DFT (r2SCAN) predicts that magnesium tungsten oxide (space group No. 216) has a density of 2.88 g/cm³, an energy above competing phases of 104 meV/atom and a cohesive energy of 6.06 eV/atom. In experiments on MgWO4 (monoclinic, P2/c), the density is 6.8 g/cm³.

DFT (PBEsol) predicts that Zn2SSe (space group No. 160) has a lowest optical phonon at the zone centre (negative if imaginary) of 59.29 cm⁻¹.

r²SCAN+rVV10 predicts that LaLuBiO2 (space group No. 74) has an energy of formation of -2.94 eV per atom.

DFT (r2SCAN) gives alpha-titanium aluminium carbide 312 an energy of formation of -0.88 eV per atom.

r²SCAN+U+rVV10 gives BaMnCl4 (space group No. 36) a volume of 26.4 Å³ per atom.

DFT (PBE) gives fluorite-type CoSi2 (space group Fm-3m) (at 5 GPa) a lowest optical phonon at the zone centre (negative if imaginary) of 341.6 cm⁻¹.

hybrid DFT (HSE06) predicts that TlSnF3 (space group No. 129) has a calculated least direct gap of 4.10 eV and a calculated band gap with spin-orbit coupling of 3.88 eV.

DFT (r2SCAN) predicts that Cs2NaGaF6 (space group No. 12) has a density of 3.71 g/cm³, an energy above competing phases of 94 meV/atom and a cohesive energy of 4.03 eV/atom.

a learned potential, harmonic, on a structure that the potential relaxed and DFT didn't gives CuSb5S8 (space group No. 2) a lowest optical phonon at Γ (negative if imaginary) by a learned potential of 36 cm⁻¹, a highest phonon at Γ without the LO shift by a learned potential of 346 cm⁻¹, a lowest phonon among the waves that double the cell (negative if imaginary) by a learned potential of 19 cm⁻¹, a most imaginary phonon (negative, or 0 if there is none) by a learned potential of 0 cm⁻¹, a top of the phonon spectrum by a learned potential of 350 cm⁻¹ and a mean phonon frequency by a learned potential of 173 cm⁻¹.

DFT (r2SCAN) predicts that Cs2NiCl5 (space group P4/mmm) has a largest atomic moment of 0.80 μB and a magnetisation of 0.00 T.

r²SCAN+rVV10 predicts that Pb4InTe5 (space group No. 139) has a density of 7.87 g/cm³, an energy above competing phases of 27 meV/atom, a cohesive energy of 3.21 eV/atom and a states at Fermi level of 0.13 per eV per atom.

DFT (r2SCAN) gives B3 aluminium antimonide ((001)-plane biaxial strain: +4.5%) a volume of 30.8 Å³ per atom. In experiments on unstrained AlSb (F-43m), the volume is 28.86 Å³/atom (diffraction).

MACE-MPA-0 (machine-learned potential) gives beryllium (space group No. 194) (uniaxially strained by -1.2% along [0001]) a volume of 7.7 Å³ per atom. Measurements on unstrained Be (P63/mmc) find a volume of 8.11 Å³/atom (diffraction).

r²SCAN+rVV10 predicts that ZnZr2N2Cl4 (space group No. 166) has a density of 4.14 g/cm³, an energy above competing phases of 7 meV/atom and a cohesive energy of 5.09 eV/atom.

r²SCAN+rVV10 gives Li2CdGeSe4 (space group I-4) a volume of 24.5 Å³ per atom.

r²SCAN+rVV10 gives beta-selenium(IV) oxide a highest vibration at Γ, without the longitudinal shift of 927 cm⁻¹, a strongest Raman line between 700 and 1400 cm⁻¹ of 885 cm⁻¹, a scattering efficiency of the strongest Raman line between 700 and 1400 cm⁻¹ of 529.0 10⁻⁹ per cm and steradian, a scattering efficiency of all the Raman lines between 700 and 1400 cm⁻¹, longitudinal ones aside of 701.5 10⁻⁹ per cm and steradian and a share of the strongest Raman line between 700 and 1400 cm⁻¹ in the spectrum's area of 20 %.

PBEsol+DMFT at 600 K with a fixed double counting gives Ni2CoSn (space group No. 63) (double counting: fixed, kelvin: 600) a magnetic ions' share of the states at the poorer edge of the gap by DMFT, taken as 0 if there is no gap or a wide band sets it of 0.0 %.

DFT (LDA) predicts that rock-salt PbTe (space group Fm-3m) has a bulk modulus of 49 GPa. Experiment gives it a bulk modulus of 40.85 GPa (rock salt, single crystal, from stiffness constants).

DFT (r2SCAN) gives the (001) surface of HfV2 (space group I41/amd) a surface energy of 2.09 J/m².

r²SCAN gives ZnTe (dopant: P, doping density: 10^17/cm³, growth: 900 °C at anion share 0.4) a log10 of the holes per cm³ of 18.13, an acceptor level of 0.0447 eV and a supersaturation of -1.18 eV.

DFT (r2SCAN) predicts that Li5Al3Si2P2 (space group P42/nmc) has a mean electron mass of 0.36 electron masses.

DFT (r2SCAN) predicts that spinel ZnSc2S4 has a density of 3.26 g/cm³, an energy above competing phases of 3 meV/atom and a cohesive energy of 4.90 eV/atom.

GLLB-SC gives HgBe2S3 (space group No. 156) a hole mass (harmonic mean over directions) of 0.655 m_e.

r²SCAN+rVV10 predicts that MnGa2 (space group No. 12) has a density of 6.91 g/cm³, a cohesive energy of 3.27 eV/atom and a states at Fermi level of 0.346 per eV per atom.